[hybrid DFT (HSE06)] orthorhombic Pd1 S1 Se1 (P2₁2₁2₁): calculated band gap = 0.81 eV; vs experiment: Pd1 S1 Se1 (alloy, Pbca): band gap 0.65 eV
[DFT-PBEsol] 1T-MoS₂: density = 5.08 g/cm³, states at Fermi level = 0.41 per eV per atom; vs experiment: MoS2 (molybdenite, P63/mmc): density 4.9982 g/cm³ (299 K, X-ray diffraction)
[PET-OMAD-S (machine-learned potential)] KTaO3 (Pm-3m), -2.4% biaxial strain in the (001) plane: energy relative to the unstrained cell = 23.66 meV/atom, mean in-plane stress, positive in tension = -13.26 GPa
[r2SCAN+rVV10] FeNiSb2 (P-3m1): largest atomic moment = 2.59 μB, magnetisation = 0.00 T, size of the spin polarisation at Fermi level = 0.0 %, lead of parallel spins over the best other order = -48 meV per magnetic atom
[DFT (r2SCAN)] Yb2ZrS4 (C2/m): calculated band gap = 0.08 eV
[DFT (r2SCAN)] Zr2InC MAX phase (P63/mmc): bulk modulus = 127 GPa; vs experiment: bulk modulus 127 GPa (211 MAX phase, hexagonal, powder, high-pressure XRD in DAC)
[DFT (r2SCAN)] trigonal Al2 Lu1 O6 Y1 (P3̄m1): hole mass (harmonic mean over directions) = 1.206 m_e
[DFT (r2SCAN)] orthorhombic Al1 Ga1 N2 (Pna2₁): density-of-states mass of the electrons = 0.27 mₑ, electron mass in the lightest direction = 0.26 mₑ, electron mass in the heaviest direction = 0.29 mₑ, electrons' distance to the next band at their edge = 2.33 eV, density-of-states mass of the holes = 1.89 mₑ, hole mass in the lightest direction = 0.74 mₑ
[DFT (r2SCAN)] HfMnNi2Be2 (Cmmm): density = 8.60 g/cm³, cohesive energy = 4.75 eV/atom, states at Fermi level = 0.45 per eV per atom
[PET-OMAD-S (machine-learned potential)] B1 MgO, -1.6% uniaxial strain parallel to [001]: energy relative to the unstrained cell = 1.998 meV/atom, uniaxial stress, positive in tension = -4.394 GPa
[DFT (r2SCAN)] orthorhombic F1 Li3 O2 Pd1 (Pmmm), temperature: 300: lattice thermal conductivity in its best direction at 300 K by the Boltzmann equation in r2SCAN = 9.33 W/(m K), mean lattice thermal conductivity with one isotope of each element at 300 K by the Boltzmann equation in r2SCAN = 6.55 W/(m K), share of the heat-carrying phonons' scattering that is by four-phonon collisions at 300 K by the Boltzmann equation in r2SCAN = 23 %, free path beyond which half of the heat is carried at 300 K by the Boltzmann equation in r2SCAN = 16.9 nm
[DFT (LDA)] LiRuAl2 (Fm-3m): energy of formation = -0.51 eV/atom
[DFT (r2SCAN)] tetragonal Ga2 Li1 Ru1 (P4/mmm): density = 7.53 g/cm³, energy above competing phases = -16 meV/atom, cohesive energy = 3.79 eV/atom, states at Fermi level = 0.19 per eV per atom
[r2SCAN+rVV10] tetragonal Cl5 Nb1 (I4/m) (remark: without LO-TO splitting): top optical phonon = 379 cm-1
[DFT (r2SCAN)] tetragonal C1 Pb2 Sc4 (I4/mmm): density = 6.64 g/cm³, energy above competing phases = -20 meV/atom, states at Fermi level = 0.08 per eV per atom
[DFT-PBEsol] Na4I3Br (Pm-3m): transverse speed of sound in a polycrystal = 1.620 km/s, elastic Debye temperature = 170.2 K